First-principles data

## LiPSe₃ (space group #12)
r²SCAN results
magnetization M: 0.00 μB per atom

## Ti₂V₃Si (titanium vanadium silicide) (space group #194), non-spin-polarized
r²SCAN results
D_calc: 5.30 g/cm³
cohesive energy per atom: 4.96 eV per atom
N(E_F): 1.095 per eV per atom

## GaAlO₃ (gallium aluminum oxide) (space group #161), (0001) plane strained biaxially by +0.5%
PW91 results
calculated minimum direct band gap: 4.229 eV
experimental value: GaAlO3 (alloy, R-3c): band gap 6.45 eV (film, XPS energy-loss onset)

## LaTeI (space group #14)
r²SCAN results
D_calc: 5.38 g/cm³
signed distance to the hull of all other phases (positive above): 20 meV atom⁻¹
cohesive energy per atom: 4.30 eV per atom